Computed values

When cubic perovskite VKF3 is calculated with r2SCAN+U, the largest atomic moment is 2.26 μB, the magnetisation is 0.00 T and the lead of parallel spins over the best other order is -37 meV per magnetic atom.
We ran GGA-PBE on YLaO3 (space group P2_1/m) and found that its volume is 15.2 Å³/atom.
When BeO (space group P42/mnm) (+1.5% shear strain between [100] and [001]) is calculated with GGA-PBEsol, the shear modulus (Hill average) is 128.0 GPa, the Young's modulus (Hill average) is 318.2 GPa, the energy relative to the unstrained cell is 0.649 meV/atom, the shear stress is 1.935 GPa and the Poisson's ratio (Hill average) is 0.243. Experimentally, unstrained BeO (P63mc) has a Poisson's ratio of 0.25 (ceramic). Experimentally, unstrained BeO (bromellite, P63mc) has a shear modulus of 162 GPa (298 K). Experimentally, unstrained BeO (α, P63mc) has a Young's modulus of 386 GPa (99.5% BeO ceramic).
When InTe (space group Fm-3m) is calculated with PBE+D3, the volume is 30.3 Å³/atom. Experiment gives InTe (Fm-3m) a volume of 29.22 Å³/atom (diffraction).
When CaO is calculated with PBE0@PBE, the calculated smallest direct gap is 6.773 eV. In experiments on it, the smallest direct gap is 7.08 eV (assigned to Γ though others put the least direct gap at X, at an unstated temperature).
We ran LDA on A15 Ta3Si and found that its density of states within about 0.2 eV of the Fermi level is 1.059 states/eV per atom.
When Rh2SrAs2 (space group P2_1/c) is calculated with r²SCAN, the density is 7.28 g/cm³, the energy above competing phases is -25 meV/atom, the cohesive energy is 4.58 eV/atom and the states at Fermi level is 0.319 per eV per atom.
We ran PBEsol, harmonic on MnNi2O4 (space group Cmmm) and found that its lowest optical phonon at Γ (negative if imaginary) by PBEsol is 149 cm⁻¹, its highest phonon at Γ without the LO shift by PBEsol is 587 cm⁻¹, its lowest phonon among the waves that double the cell (negative if imaginary) by PBEsol is 70 cm⁻¹, its most imaginary phonon (negative, or 0 if there is none) by PBEsol is 0 cm⁻¹, its top of the phonon spectrum by PBEsol is 594 cm⁻¹ and its mean phonon frequency by PBEsol is 349 cm⁻¹.
When RuCoCa2O6 (space group R-3) (element: Co) is calculated with PBEsol+U+V, the mean U by linear response is 8.76 eV, the mean V to the ligands by linear response is 1.52 eV and the d share of the valence-band top by PBEsol+U+V is 20 %.
When Cr4K3F12 (space group Pm) is calculated with r2SCAN+U, the calculated least direct gap is 0.46 eV.
We ran r²SCAN on MgLi (space group P4/mmm) (superlattice with 1/1 periodicity) and found that its resistivity at 300 K is 6.2 μΩ cm.
We ran RPBE on SnTaS2 (space group P6_3/mmc) and found that its density of states within about 0.4 eV of the Fermi level is 0.291 states/eV per atom.